Cd2SeTe [P3m1] by DFT (PBEsol) => entropy S at T = 298.15 K 182.92 J/(mol K)
Cu3ZnO4 [P-4m2] by PET-OMat, harmonic, on a structure that the potential relaxed and DFT didn't => upper-to-lower edge frequency ratio of the lowest phonon band gap (machine-learning potential, 1 if no gap) 1, zero-point energy from a machine-learned potential 54.8 meV atom⁻¹, MLIP vibrational entropy S_vib at 298 K 184.8 J/(mol K)
alpha-quartz SiO2 [P3221], at 4.5 GPa by DFT (PBEsol) => lowest zone-centre optic mode frequency (negative when imaginary) 142.8 cm^-1, directionally averaged linear coefficient of thermal expansion (CTE) at 300 K 7.269 ppm/K, α⊥c(300 K) 8.814 ppm/K, linear thermal expansion coefficient parallel to the c axis at 300 K 4.180 ppm/K, Grüneisen parameter at 300 K 0.560, Cp (300 K) 44.46 J/(mol K) [experiment: SiO2 (P3121) at ambient pressure: heat capacity = 44.4 J/(mol K) (298.15 K, evaluated compilation); SiO2 (low quartz, P3121) at ambient pressure: linear thermal expansion coefficient = 14 10⁻⁶/K (along c, 273 to 833 K); SiO2 (quartz, P3121) at ambient pressure: linear thermal expansion coefficient = 14 10⁻⁶/K (293 to 473 K), Grüneisen parameter = 0.71 (298 K); SiO2 (α-quartz, P3121) at ambient pressure: linear thermal expansion coefficient = 13.7 10⁻⁶/K (single crystal, in the basal plane, 283 K)]
Sr3Gd4O9 [R3] by DFT (r2SCAN) => vibrational entropy at 50 K 42 J/(mol K), vibrational entropy at 100 K 133 J/(mol K), vibrational entropy at 200 K 302 J/(mol K), vibrational entropy at 298 K 430 J/(mol K), vibrational entropy at 600 K 688 J/(mol K), vibrational entropy at 1000 K 886 J/(mol K)
YNi2RhB [P4/mmm] by DFT (r2SCAN) => E above hull 94 meV atom⁻¹, cohesive energy 5.54 eV/atom, density of states at the Fermi level 0.58 per eV per atom, band-structure Sommerfeld coefficient γ_band 6.85 mJ/(mol K²), ρ_calc 7.96 g/cm^3
Hf4GaC2 [Cmcm] by DFT (r2SCAN) => E above hull 35 meV atom⁻¹, cohesive energy 7.05 eV/atom, density of states at the Fermi level 0.41 per eV per atom, band-structure Sommerfeld coefficient γ_band 6.79 mJ/(mol K²), ρ_calc 12.19 g/cm^3, formation energy E_f calculated with spin–orbit coupling (SOC) -0.834 eV/atom
FeB-type HfSi [Pnma] by DFT (PBEsol) => lowest zone-centre optic mode frequency (negative when imaginary) 111.1 cm^-1, directionally averaged linear coefficient of thermal expansion (CTE) at 300 K 7.221 ppm/K, Grüneisen parameter at 300 K 1.589, Cp (300 K) 44.80 J/(mol K), entropy S at T = 298.15 K 53.88 J/(mol K)
NiGeS3 [P-31m] by PBEsol+DMFT => electronic specific-heat coefficient γ 18.755 mJ/(mol K²)
GdNi2B2C [I4/mmm] by DFT (r2SCAN) => E above hull 0.0 meV atom⁻¹, cohesive energy 6.08 eV/atom, density of states at the Fermi level 0.41 per eV per atom, band-structure Sommerfeld coefficient γ_band 5.82 mJ/(mol K²), ρ_calc 7.84 g/cm^3
NbVCo [Imma] by DFT (r2SCAN) => E above hull 20 meV atom⁻¹, cohesive energy 5.39 eV/atom, density of states at the Fermi level 0.96 per eV per atom, band-structure Sommerfeld coefficient γ_band 6.78 mJ/(mol K²), ρ_calc 8.15 g/cm^3
Pt2Cu5B [Pbam] by DFT (r2SCAN) => E above hull 79 meV atom⁻¹, cohesive energy 4.70 eV/atom, density of states at the Fermi level 0.31 per eV per atom, band-structure Sommerfeld coefficient γ_band 5.84 mJ/(mol K²), ρ_calc 12.49 g/cm^3, formation energy E_f calculated with spin–orbit coupling (SOC) -0.066 eV/atom
Ni3AgSn2Sb [Cm], (010) surface, 8.2 Å film by PBEsol+DMFT => electronic specific-heat coefficient γ 13.370 mJ/(mol K²)
Mn5Si3 [I4/mcm] by DFT (r2SCAN) => E above hull 68 meV atom⁻¹, cohesive energy 4.08 eV/atom, density of states at the Fermi level 0.50 per eV per atom, band-structure Sommerfeld coefficient γ_band 9.44 mJ/(mol K²), ρ_calc 5.80 g/cm^3 [experiment: Mn5Si3 (hexagonal, P63/mcm): density = 6.02 g/cm³ (theoretical density)]
Ti4Cu5Ag [Cmmm] by PBEsol+DMFT => electronic specific-heat coefficient γ 42.34 mJ/(mol K²)
AgGaAl [I4mm] by DFT (r2SCAN) => E above hull 94 meV atom⁻¹, cohesive energy 3.03 eV/atom, density of states at the Fermi level 0.36 per eV per atom, band-structure Sommerfeld coefficient γ_band 2.52 mJ/(mol K²), ρ_calc 6.72 g/cm^3
Ti4CoBi2 [I4/mcm] by PBEsol+DMFT => electronic specific-heat coefficient γ 9.639 mJ/(mol K²)